DFT results

Cu14AuAs (Amm2, No. 38) was studied in DFT-r2SCAN, where its E_form equals 0.0 eV per atom.

ordered Ca3As1.5P0.5 (Cm, No. 8) was studied in mTASK, where its calculated VBM–CBM gap equals 2.1 eV.

K2SrSnS4 (I-42m) (-3% biaxial strain in the (001) plane) was studied in r2SCAN+D3(BJ), where its calculated direct band gap equals 2.956 eV.

Within r2SCAN and HSE06, V4O5(AsO4)2 (P1, No. 1) (remark: signs depend on the cell's orientation) is found to have a piezoelectric modulus e11 of -0.34 C/m², a piezoelectric modulus e12 of 0.09 C/m², a piezoelectric modulus e13 of 0.28 C/m², a piezoelectric modulus e14 of -0.27 C/m², a piezoelectric modulus e15 of 0.01 C/m² and a piezoelectric modulus e16 of 0.35 C/m².

Within DFT-r2SCAN, Lu8NiGe3O20 (P1, No. 1) is found to have a volume of 13 Å3/atom.

AgSCO3F3 (R-3) was studied in r2SCAN+D3(BJ), where its lattice parameter a equals 5.192 Å, its c-axis length equals 32.69 Å, its theoretical density equals 3.354 g/cm^3, its avg. NN distance rNN equals 1.514 Å and its Ag–neighbour distance averaged over the 6 closest atoms equals 2.480 Å. In the lab, it shows a = 5.312, c = 32.66 Å (100 K, diffraction).

ordered AlP0.75Sb0.25 (Amm2, No. 38) ([100] axis strained uniaxially by -1%) was studied in DFT-PBEsol, where its calculated VBM–CBM gap equals 0.2 eV.

Within r2SCAN+rVV10, C14H18Cl2HgN2 (P-4b2, No. 117) is found to have an average QTAIM charge of N of -1.31 e, an average QTAIM charge of H of 0.05 e, an average QTAIM charge of Hg of 0.98 e, an average QTAIM charge of C of 0.14 e and an average QTAIM charge of Cl of -0.65 e.

Within DFT-r2SCAN, the (001) surface of AgAuP3 (C2/m) (ending in half a plane of Ag over P) is found to have an isotropic surface stress f (tensile positive) of 0.5 N/m.

Li2AgNpS4 (P2/m, No. 10) was studied in DFT-r2SCAN, where its density of states at the Fermi level with spin-orbit coupling equals 0.23 per eV per atom.

Within DD-RSH-CAM, a H interstitial (H_i) in InSiP3 (Pnma, No. 62) is found to have a (+1/-1) charge transition level above the VBM of 0.33 eV and a (+1/-1) charge transition level below the CBM of 0.13 eV.

Within r2SCAN+rVV10, C6H8NO3P (P2_1, No. 4) is found to have a conduction-band density-of-states effective mass of 2.7 m_e, a CB effective density of states at 300 K of 1.1e+20 cm⁻³, an energy difference between the first and second conduction bands of 0.30 eV, a hole effective mass of 3.8 m_e, a valence band DOS mass of 6.2 m_e and an effective valence band density of states (300 K) of 3.9e+20 cm⁻³.

ordered HfS0.5Se1.5 (P-3m1, No. 164) was studied in SOGGA11, where its direction-averaged hole mass mh (harmonic mean) equals 0.289 m_e.

MgFePd6 (P4/mmm, No. 123) (+2% biaxial (001) strain at constant perpendicular cell length) was studied in EAM (force field), where its energy difference ΔE with respect to the unstrained lattice equals 11.32 meV atom⁻¹ and its average in-plane stress (tensile positive) equals 5.630 GPa.

Within DFT-r2SCAN, Na2CaSbH (P4/mmm, No. 123) is found to have a volume of 22 Å3/atom.

a Ru3Pd electrode on amorphous Al2O3 was studied in r2SCAN with HSE06 band edges (remark: a learned potential made the glass; doubtful), where its Schottky barrier height for holes equals 3.686 eV.